Values from experiment

CoSb3 (skutterudite, Im-3, Z = 8) by measurement -> cell volume 738 Å³
Ag2H5C6SClO5 (P21/c, Z = 4, 295 K, diffraction) by measurement -> cell volume 994 Å³
In2O3 (Pbcn, Z = 4, powder) by measurement -> cell volume 243 Å³
SnTe (Fm-3m, 8 atoms per cell, 300 K) by measurement -> cell volume 252 Å³
ZnSeO3 (Pbca, 40 atoms per cell, diffraction) by measurement -> cell volume 536 Å³
EuH2C2O6 (Amm2, Z = 4, 101 K, diffraction) by measurement -> cell volume 577 Å³
LuMnO3 (hexagonal, LuMnO3 type, P63cm, 30 atoms per cell, 298 K, cooled from 1100 °C, X-ray diffraction) by measurement -> cell volume 360 Å³
Cu2S (high digenite, cubic, Fm-3m, Z = 4) by measurement -> cell volume 188 Å³